Formula	Space group	Case	experiment	Functional	Result
farringtonite-type Co₃(PO₄)₂	-	-	-	r2SCAN+U	molar heat capacity at constant volume at 50 K 32 J/(mol K); molar heat capacity at constant volume at 100 K 92 J/(mol K); molar heat capacity at constant volume at 200 K 172 J/(mol K); molar heat capacity at constant volume at 298 K 218 J/(mol K); molar heat capacity at constant volume at 600 K 283 J/(mol K); molar heat capacity at constant volume at 1000 K 308 J/(mol K)
Cu5Si	P-62m	-	Cu5Si (cubic, P4332): density = 7.9 g/cm³	r2SCAN	formation energy relative to the convex hull 15 meV atom⁻¹; cohesive energy Ec 4.08 eV per atom; DOS at the Fermi level 0.31 per eV per atom; bare linear specific-heat coefficient γb 4.44 mJ/(mol K²); density ρ 8.31 g/cc
Mg4 Zr3	I4/mmm	-	-	r2SCAN	formation energy relative to the convex hull 11 meV atom⁻¹; cohesive energy Ec 3.43 eV per atom; DOS at the Fermi level 0.61 per eV per atom; bare linear specific-heat coefficient γb 10.01 mJ/(mol K²); density ρ 3.90 g/cc
B3 O9 Rb1 Sr4	Ama2	-	-	r2SCAN	vib. entropy (50 K) 29 J/(mol K); vib. entropy (100 K) 105 J/(mol K); vib. entropy (200 K) 248 J/(mol K); vib. entropy (298 K) 359 J/(mol K); vib. entropy (600 K) 597 J/(mol K); vib. entropy (1000 K) 796 J/(mol K)
Ti3Pd2	P4/mmm	-	-	PBEsol+DMFT	Sommerfeld coefficient γ 15.900 mJ/(mol K²)
Cu1 Pt1 Sn2 Y1	I4̄m2	-	-	r2SCAN	formation energy relative to the convex hull 176 meV atom⁻¹; cohesive energy Ec 4.58 eV per atom; DOS at the Fermi level 0.35 per eV per atom; bare linear specific-heat coefficient γb 4.15 mJ/(mol K²); density ρ 9.12 g/cc; formation enthalpy with spin-orbit coupling -0.520 eV per atom
TiMnPd2	I4/mmm	-	-	r2SCAN	formation energy relative to the convex hull 18 meV atom⁻¹; cohesive energy Ec 4.56 eV per atom; DOS at the Fermi level 0.41 per eV per atom; bare linear specific-heat coefficient γb 3.88 mJ/(mol K²); density ρ 8.72 g/cc
YbSiTe3	R-3	-	-	r2SCAN+rVV10	formation energy relative to the convex hull 55 meV atom⁻¹; cohesive energy Ec 3.68 eV per atom; DOS at the Fermi level 0.68 per eV per atom; bare linear specific-heat coefficient γb 8.05 mJ/(mol K²); density ρ 6.05 g/cc; formation enthalpy with spin-orbit coupling -0.777 eV per atom
Ge3 Pt5 Sr1	Cmcm	-	-	r2SCAN	formation energy relative to the convex hull 8 meV atom⁻¹; cohesive energy Ec 5.31 eV per atom; DOS at the Fermi level 0.35 per eV per atom; bare linear specific-heat coefficient γb 7.47 mJ/(mol K²); density ρ 12.79 g/cc; formation enthalpy with spin-orbit coupling -0.632 eV per atom
rock-salt NbC	Fm3̄m	-	Sommerfeld coefficient = 3 mJ/(mol K²) (from the normal state's heat capacity, on a pressed powder)	r2SCAN with the coupling to phonons	electronic heat capacity coefficient calculated with r2SCAN, after any correction for spin-orbit interaction 3.30 mJ/(mol K²)
Ag1 Al2 Mg1 Sc4	R3̄m	-	-	r2SCAN	formation energy relative to the convex hull 6 meV atom⁻¹; cohesive energy Ec 3.82 eV per atom; DOS at the Fermi level 0.73 per eV per atom; bare linear specific-heat coefficient γb 13.68 mJ/(mol K²); density ρ 3.73 g/cc
La2Sn2O7	Fd-3m	-	-	r2SCAN	vib. entropy (50 K) 15 J/(mol K); vib. entropy (100 K) 58 J/(mol K); vib. entropy (200 K) 152 J/(mol K); vib. entropy (298 K) 232 J/(mol K); vib. entropy (600 K) 400 J/(mol K); vib. entropy (1000 K) 536 J/(mol K)
ordered Mg₀.₅Zn₀.₅Te	Pmn2₁	-	-	r2SCAN+rVV10	molar heat capacity at constant volume at 50 K 20.0 J/(mol K); molar heat capacity at constant volume at 100 K 34.6 J/(mol K); molar heat capacity at constant volume at 200 K 44.6 J/(mol K); molar heat capacity at constant volume at 298 K 47.4 J/(mol K); molar heat capacity at constant volume at 600 K 49.2 J/(mol K); molar heat capacity at constant volume at 1000 K 49.6 J/(mol K)
quaternary Heusler MnCoNiSn	F-43m	-	-	r2SCAN, quasi-harmonic to first order, at constant pressure, with the electrons' part, if any	heat capacity at constant pressure at room temperature (r2SCAN) 95.6 J/(mol K)
LaCoZn3	Pm-3m	at 10 GPa	-	PBEsol+DMFT	Sommerfeld coefficient γ 14.615 mJ/(mol K²)
La3Ga5O12	Ia-3d	-	-	r2SCAN, quasi-harmonic to first order, at constant pressure, with the electrons' part, if any	heat capacity at constant pressure at room temperature (r2SCAN) 396 J/(mol K)
delta′-Ti₂N	-	-	-	PBEsol+DMFT	Sommerfeld coefficient γ 3.975 mJ/(mol K²)
Ca2Pd2Si	Immm	-	-	r2SCAN	formation energy relative to the convex hull 39 meV atom⁻¹; cohesive energy Ec 4.20 eV per atom; DOS at the Fermi level 0.43 per eV per atom; bare linear specific-heat coefficient γb 5.00 mJ/(mol K²); density ρ 5.15 g/cc
Ca1 In1 Pt1	P6̄2m	-	-	r2SCAN	formation energy relative to the convex hull 15 meV atom⁻¹; cohesive energy Ec 4.32 eV per atom; DOS at the Fermi level 0.47 per eV per atom; bare linear specific-heat coefficient γb 3.30 mJ/(mol K²); density ρ 8.70 g/cc; formation enthalpy with spin-orbit coupling -0.899 eV per atom
Ag5 Al6 Zn1	Cmmm	-	-	r2SCAN	formation energy relative to the convex hull 78 meV atom⁻¹; cohesive energy Ec 3.07 eV per atom; DOS at the Fermi level 0.35 per eV per atom; bare linear specific-heat coefficient γb 9.8 mJ/(mol K²); density ρ 6.48 g/cc
Al3 Fe4 Mn1	P4/mmm	-	-	PBEsol+DMFT	Sommerfeld coefficient γ 63.944 mJ/(mol K²)
orthorhombic perovskite CaOsO₃	-	-	-	r2SCAN	formation energy relative to the convex hull 86 meV atom⁻¹; cohesive energy Ec 5.71 eV per atom; DOS at the Fermi level 0.30 per eV per atom; bare linear specific-heat coefficient γb 3.55 mJ/(mol K²); density ρ 8.05 g/cc; formation enthalpy with spin-orbit coupling -1.975 eV per atom
Co1 Ru4	-	(0001) film, approximately 11 Å thick, {111} in cubic notation, with iridium replacing the outermost ruthenium	-	PBEsol+DMFT	Sommerfeld coefficient γ 22.480 mJ/(mol K²)
ordered Cr₂In₀.₅Al₀.₅C	P6̄m2	-	-	r2SCAN	formation energy relative to the convex hull 30 meV atom⁻¹; cohesive energy Ec 4.44 eV per atom; DOS at the Fermi level 0.41 per eV per atom; bare linear specific-heat coefficient γb 3.84 mJ/(mol K²); density ρ 6.13 g/cc
WRh	P4/mmm	-	-	PBEsol	third-law entropy at 298.15 K 66.54 J/(mol K)
Au2 Nb1	P6/mmm	+1% (0001) biaxial strain	-	PBEsol+DMFT	Sommerfeld coefficient γ 2.400 mJ/(mol K²)
As1 Cu2 Ni1 S4	I4̄2m	-	-	PBEsol+DMFT	Sommerfeld coefficient γ 22.288 mJ/(mol K²)
Ni3 Ru1 V4 Zr4	Amm2	-	-	r2SCAN	formation energy relative to the convex hull 60 meV atom⁻¹; cohesive energy Ec 5.44 eV per atom; DOS at the Fermi level 0.78 per eV per atom; bare linear specific-heat coefficient γb 22.1 mJ/(mol K²); density ρ 7.53 g/cc
YMgRh4Sb2	R-3m	-	-	r2SCAN	formation energy relative to the convex hull 77 meV atom⁻¹; cohesive energy Ec 4.76 eV per atom; DOS at the Fermi level 0.53 per eV per atom; bare linear specific-heat coefficient γb 9.92 mJ/(mol K²); density ρ 9.14 g/cc; formation enthalpy with spin-orbit coupling -0.668 eV per atom
YbY2Se4	Pnma	-	-	r2SCAN+rVV10	formation energy relative to the convex hull 0.0 meV atom⁻¹; cohesive energy Ec 5.33 eV per atom; DOS at the Fermi level 0.38 per eV per atom; bare linear specific-heat coefficient γb 6.30 mJ/(mol K²); density ρ 6.06 g/cc; formation enthalpy with spin-orbit coupling -2.216 eV per atom
La6 Ni1 Sn2	Fm3̄m	-	-	PBEsol+DMFT	Sommerfeld coefficient γ 21.555 mJ/(mol K²)
B2 C1 Th1	R3̄m	-	-	r2SCAN	formation energy relative to the convex hull 0.0 meV atom⁻¹; cohesive energy Ec 7.08 eV per atom; DOS at the Fermi level 0.17 per eV per atom; bare linear specific-heat coefficient γb 1.60 mJ/(mol K²); density ρ 8.89 g/cc; formation enthalpy with spin-orbit coupling -0.587 eV per atom